formula, symmetry, case, method, result, lab value
Cu2InGaS4, I-42m, -, HSE06 + SOC, "thermopower S (undoped, T = 900 K) -468 μV K⁻¹", -
Cs3Sb2I9, P63/mmc, -, r²SCAN+rVV10, theoretical spin-orbit-corrected direct band-gap energy 1.85 eV, -
4H-silicon carbide, "P63mc, hexagonal", "Pb substituting for C, Wyckoff site 2b, x = 1/3, y = 2/3, z = 0.44", r²SCAN with HSE06 band edges, FWHM at 300 K of the luminescence from electron capture by a centre of charge +1 0.41 eV, -
Tl6TeO12, "R-3, rhombohedral", -, r²SCANh, atomic volume 13.4 Å³/atom, volume = 13.32 Å³/atom (diffraction)